Simulation summary

At the MACE-MPA-0 (machine-learned potential) level, Rb₃InP₂ in Ibam shows a minimum optical phonon frequency ω_min at the Γ point (imaginary modes negative) of 29.63 cm-1.

According to SCAN+rVV10, IrC4N2H4Br2 in Cmmm has a volume per atom of 12.1 Å³/atom.

According to r2SCAN meta-GGA, the AgBiCr₄O₁₄ (1 0 0) surface in I4 (O-terminated, with O, half a layer of O and Cr beneath) has a position of filled surface states above the valence band edge of 0.35 eV, an E_CBM − ESS (lowest unoccupied surface state) of 0.10 eV and a half the trace of the surface stress tensor (tensile positive) of 0.9 N/m.

According to r2SCAN meta-GGA, AgTeF₆ in P-31c has an electronic density of states at the Fermi level N(EF) of 0.24 per eV per atom.

According to r2SCAN meta-GGA, Sc₃Ti₂Co₂Pd₁₃ in P4/mmm (remark: the magnetic order is undecided) has a maximum local magnetic moment of 1.87 μB, a magnetization of 0.13 T and a spin polarization ratio at the Fermi energy (absolute value) of 49 %.

According to r2SCAN meta-GGA, Cu₂MgIn₂S₅ in Cm has a net magnetization of 0.00 Bohr magnetons per atom.

At the r2SCANh level, Bi₂W₂O₉ in Pbcn shows a high-frequency dielectric constant of 5.27, a frequency of the lowest-lying optic mode at the zone centre of 28 cm-1 and a highest optical phonon frequency for q → 0 including the nonanalytic term of 1047 cm-1.

At the r2SCAN meta-GGA level, Cr₂Ni₃Pt₃ in Pmmm (remark: metallic, and in good metals electrons carry most of the heat) shows a K/μ of 2.06, a longitudinal wave velocity of 4.90 km s⁻¹, a vt of 2.66 km s⁻¹, an average elastic wave velocity vm of 2.96 km s⁻¹, a θD of 374 K and a κL,min of 1.0 W/(m·K).

According to r2SCAN+U, CeU₃O₈ in Cmmm has a Bader volume averaged over Ce sites of 16.5 Å³, a Bader volume averaged over U sites of 15.7 Å³ and a Bader volume averaged over O sites of 12.6 Å³.

At the DFT-LDA level, KNa2Au3SbAs in R3m (remark: without LO-TO splitting) shows a highest-frequency Γ mode without LO–TO splitting of 232 cm-1.

At the r2SCAN meta-GGA level, calcium metaniobate (CaNb₂O₆) in C2/m shows a volume per atom of 13.8 Å³/atom. Experimentally, CaNb2O6 (Pbcn) has a volume of 12.41 Å³/atom (diffraction).

At the r2SCAN meta-GGA level, ScPt₉Sb₂ in P4/mmm shows an EFG Vzz (Sc) of 0.11 ×10²¹ V/m², a Sc quadrupolar asymmetry parameter ηQ of 0.00, a magnitude of CQ(Sc) of 0.610 MHz, a highest nuclear quadrupole resonance frequency of scandium of 0.131 MHz, an EFG Vzz (Sb) of 2.65 ×10²¹ V/m² and a Sb quadrupolar asymmetry parameter ηQ of 0.00.